Formula; Symmetry; Case; Method; Remark; Result; observed
Pm-3m YPt3(100) on top of R-3m RbSmSe2(10-11); -; -; r²SCAN+rVV10; -; "shortest distance across 2.42 Å; interface dipole 1.91 eV"; -
CuPd3O6; Cmmm; -; DFT-r2SCAN; elastically unstable; "elastic constant (C11) 293 GPa; elastic constant (C12) 145 GPa; elastic constant (C13) 130 GPa; elastic constant (C22) 356 GPa; elastic constant (C23) 152 GPa; elastic constant (C33) 316 GPa"; -
Y3ScO6; Ia-3; at 300 K; DFT-r2SCAN; -; "median free path (heat carriers) 70 nm; median speed (heat carriers) 3.5 km/s; median lifetime (heat carriers) 19 ps"; -
Ni0.75Sn0.25O; P1; randomly mixed alloy; r²SCAN+U; The cell didn't keep the structure that is given, since its atoms moved up to 2.6 Å from their sites and it was strained by 18%, so its values are those of a distorted form; "mean lengths of the given structures bonds (Ni–O) 2.20 Å; mean lengths of the given structures bonds (Sn–O) 2.72 Å"; -
In3AlP2N2; Pmm2; -; SOGGA; -; calculated band gap 0.00 eV; -
PtRh2Ru3; P3m1; -; DFT-PBEsol; -; formation energy 0.04 eV per atom; -
RhRuMnSb; F-43m; -; DFT-r2SCAN; -; "magnetisation 0.96 T; spin polarisation at Fermi level 94 %"; -
NiS6F2; C2/m; -; r²SCAN+rVV10; -; magnetic moment 0.00 μB per atom; -
LiSi3BO8; P-1; -; DFT-r2SCAN; -; formation energy -2.86 eV per atom; -
InPt2Ti2Sb; I-42d; -; r²SCAN+SOC; -; hole mass (harmonic mean over directions) 0.750 m_e; -
RbAsSe2; C2/c; -; r²SCAN+rVV10; -; "bulk over shear modulus 2.58; longitudinal sound speed 2.45 km/s; transverse sound speed 1.24 km/s; mean sound speed 1.39 km/s; Debye temperature 129 K; minimum lattice thermal conductivity 0.27 W/(m K)"; -
MgPbKCl6; P-31c; -; r²SCAN+rVV10; -; magnetic moment 0.00 μB per atom; -
NpCuLiS3; Cmcm; -; r²SCAN shifted to the HSE06 gap; -; "calculated onset above band gap 0.03 eV; onset of direct absorption at 10 per μm 2.23 eV; direct absorption at 589 nm 5.0 per μm; efficiency of an ideal solar cell 0.5 μm thick by direct absorption 21.6 %"; -
NbTi3C4; Cmmm; -; DFT-r2SCAN; -; "unscreened plasma energy of free electrons 5.17 eV; lowest plasmon 12.36 eV; sunlight absorbed by an opaque piece 51 %; daylight through a 10 nm film 26 %; width of hyperbolic range 0.00 eV; mean interband ε2 from 800 to 2500 nm 7.7"; -
PdPtCa2; Fm-3m; -; TPSS; -; formation energy -0.70 eV per atom; -
Ga6Ba5H2; P-3c1; -; DFT-r2SCAN; -; bulk modulus 30 GPa; -
BaSi2; P6/mmm; -; BEEF-vdW; without LO-TO splitting; highest zone-center phonon 413 cm⁻¹; BaSi2 (orthorhombic, Pnma): highest zone-centre phonon 486 cm⁻¹ (film, Raman microscopy)
Al3Ru2MnTi3; P-62m; -; DFT-r2SCAN; -; "field gradient Vzz (Ti) -1.73 ×10²¹ V/m²; field gradient's asymmetry (Ti) 0.26; quadrupole coupling size (Ti) 10.3 MHz; highest NQR line (Ti) 2.19 MHz; field gradient Vzz (Mn) 6.15 ×10²¹ V/m²; field gradient's asymmetry (Mn) 0.00"; -
VCoTlS3; P2_1/m; -; DFT-r2SCAN; -; distance to the next valence band of its spin 0.15 eV; -
Sc2PdPt; Fm-3m; -; DFT-r2SCAN; -; "interband ε2 (0.5 eV) 91; interband ε2 (0.75 eV) 21; interband ε2 (1 eV) 10; interband ε2 (1.25 eV) 8.4; interband ε2 (1.5 eV) 8.3; interband ε2 (2 eV) 5.8"; -
Nb6CP2; P2_1/c; -; DFT-r2SCAN; -; "reflectance (450 nm) 54 %; reflectance (550 nm) 55 %; reflectance (633 nm) 56 %; reflectance (650 nm) 57 %"; -
SnPdBaSi2; I4mm; -; DFT-r2SCAN; -; bulk modulus 74 GPa; -
InBa2O3Br; P4/nmm; biaxially strained by +1% in the (001) plane; r²SCAN+D3(BJ); without LO-TO splitting; highest zone-center phonon 589 cm⁻¹; -
RhTi2; C2/m; -; TM; -; calculated band gap 0.00 eV; RhTi2 (phase not stated): band gap 0 eV (a metal, no gap)
a-(Al0.53La0.47)2O3; -; -; r²SCAN+rVV10; a learned potential made the glass; "electronic dielectric constant 3.50; static dielectric constant 15.9"; -
VS; Cmcm; -; DFT-r2SCAN; -; "shear modulus 66.2 GPa; Young's modulus 162 GPa; Poisson ratio 0.22; density 4.40 g/cm³; hydrostatic bulk modulus 95.8 GPa; universal anisotropy index 0.77"; VS (phase not stated): density 4.89 g/cm³ (specific gravity)
NbO2; P2_1/c; -; DFT-r2SCAN; -; bulk modulus 230 GPa; NbO2 (phase not stated): bulk modulus 236 GPa (298 K, adiabatic)
pyrochlore Y2Hf2O7; Fd-3m; -; DFT-r2SCAN; without LO-TO splitting; highest zone-center phonon 800 cm⁻¹; -
C11H18CdO10; P-1; -; r²SCAN+rVV10; -; "field gradient Vzz (Cd) 6.85 ×10²¹ V/m²; field gradient's asymmetry (Cd) 0.44"; -
Nb2O3; R-3; -; DFT-r2SCAN; may be too low, without LO-TO splitting; highest phonon frequency 723 cm-1; -
Mg3S2Te; P-3m1; under uniaxial strain of -1% in the [11-20] direction; PBE0; -; calculated band gap 1.45 eV; -
P6_3/mcm Zr5Si3(10-10) on top of Cmce CoGe2(201); -; -; r²SCAN+rVV10; -; "work of separation 3.52 J/m²; shortest distance across 2.44 Å; contact potential -1.18 eV"; -